Simulation summary

r2SCAN+rVV10 run on calcium tungsten oxide CaWO4 (#141) finished: mean atomic volume = 14.8 Å3/atom; vs measured: CaWO4 (I41/a): volume = 13.04 Å³/atom (298 K, diffraction)
PBEsol run on ordered Sc0.5Al0.5N (#129), biaxial ε∥ = +0.8%, (001) plane finished: mean atomic volume = 10.0 Å3/atom
r2SCAN run on nickel palladium selenide Ni2PdSe3 (#193) finished: volumetric mass density = 7.57 g/cm³, energy relative to the most stable decomposition products = 65 meV/atom, cohesive energy of the solid = 3.79 eV atom⁻¹, DOS at the Fermi level = 0.41 per eV per atom
HSE06 run on CsTlN2O6 (#160) finished: calculated band gap = 4.91 eV
PBEsol run on NbSiC2 (#115) finished: N(E) within ~0.2 eV of EF = 0.638 states/eV per atom, mean Fermi speed = 3.546 10⁵ m/s, GH = 40.02 GPa, Hill-averaged Young's modulus = 112.5 GPa, elastic tensor component C11 = 339.2 GPa, elastic tensor component C12 = 87.33 GPa
HSE06 run on wurtz-kesterite ZnAg2SiS4 finished: calculated minimum direct band gap = 3.07 eV; vs measured: band gap = 3.28 eV (monoclinic, direct)
r2SCAN+rVV10 run on BeAs2 (C2/c) finished: volumetric mass density = 4.70 g/cm³, energy relative to the most stable decomposition products = -143 meV/atom, cohesive energy of the solid = 3.57 eV atom⁻¹
r2SCAN run on Na2GeO3 (#15), nonmagnetic calculation finished: calculated band gap = 4.02 eV
r2SCAN run on lithium copper manganese sulfide LiCuMnS2 (#24) finished: magnetization M = 0.00 μB/atom
r2SCAN+D3(BJ) run on ordered InTe0.5Se0.5 (#8) finished: mean interlayer distance = 8.718 angstrom
PBEsol run on NaMgIn2 (P4/mmm) finished: lowest principal resistivity ρ_min at 300 K (phonon scattering only) = 6.51 μΩ·cm, electrical resistivity anisotropy ratio (max/min) = 2.86, resistivity due to phonon scattering at 77 K, calculated with Ziman's formula = 1.74 μΩ·cm, phonon-limited temperature coefficient of resistivity α (300 K) = 0.34 % per K, Drude relaxation time at 300 K = 10.2 fs, DFT-PBEsol intraband plasma frequency = 7.59 eV
PBE run on bismuthinite (Bi2S3) (Pnma) finished: formation energy from the elements = -0.36 eV atom⁻¹; vs measured: formation enthalpy = -143 kJ/mol (298 K)
r2SCAN run on strontium copper oxide Sr2CuO3 (#71) finished: mean atomic volume = 14.4 Å3/atom; vs measured: volume = 14.54 Å³/atom (diffraction)
r2SCAN+rVV10 run on B3 LiCl finished: largest squared coupling factor of the longitudinal thickness mode = 4.4 %, maximum longitudinal piezoelectric coefficient d33 = 10.2 pC/N, maximum longitudinal piezoelectric stress coefficient = 0.29 C m⁻², maximum longitudinal piezoelectric voltage coefficient = 241.0 mV m/N, dh = 0.0 pC/N, highest piezoelectric charge constant in shear = 17.7 pC/N
r2SCAN run on YCu (Pm-3m) finished: N(E) within ~0.2 eV of EF = 0.553 states/eV per atom, mean Fermi speed = 6.283 10⁵ m/s, GH = 36.79 GPa, Hill-averaged Young's modulus = 94.91 GPa, elastic tensor component C11 = 123.5 GPa, elastic tensor component C12 = 51.16 GPa; vs measured: C11 = 113.4 GPa (300 K, experiment quoted from Morris et al. 2004), C12 = 48.4 GPa (300 K, experiment quoted from Morris et al. 2004)
HSE06 run on RbTlTe (P31m) finished: calculated minimum direct band gap = 1.41 eV
r2SCAN run on zinc-blende ZnSe (#216), uniaxial strain ∥ [111]: +2% finished: strain energy per atom = 2.679 meV/atom, tension-positive uniaxial stress = 2.016 GPa
r2SCAN run on D03-type GaV3 finished: maximum local magnetic moment = 1.84 μB, spontaneous magnetization = 0.00 T, energy gain of the FM state over the most stable alternative spin configuration = -233 meV per magnetic atom
PBEsol run on Sc3GaN4 (I4/mmm) (remark: without LO-TO splitting) finished: ω_max(Γ) = 557 cm^-1
r2SCAN run on TlCuC2N2 (#14) finished: volumetric mass density = 4.82 g/cm³, energy relative to the most stable decomposition products = 258 meV/atom, cohesive energy of the solid = 4.88 eV atom⁻¹
G0W0 from r2SCAN (with r2SCAN's spin-orbit coupling added) run on osmium lead hydride OsPb2H6 (#225) finished: calculated Eg^dir (G0W0+SOC) = 2.20 eV, smallest vertical gap minus band gap by single-shot GW including spin-orbit effects = 0.50 eV
r2SCAN run on lutetium selenide Lu5Se4 (#166) finished: volumetric mass density = 9.40 g/cm³, energy relative to the most stable decomposition products = 55 meV/atom, cohesive energy of the solid = 5.08 eV atom⁻¹, DOS at the Fermi level = 0.48 per eV per atom
r2SCAN run on magnesium titanium niobium nitride MgTi2NbN5 (#8) finished: mean atomic volume = 11.4 Å3/atom
PBEsol run on zinc-blende BeTe, [111] axis strained by +2%, remaining dimensions unchanged finished: me* = 0.34 m_e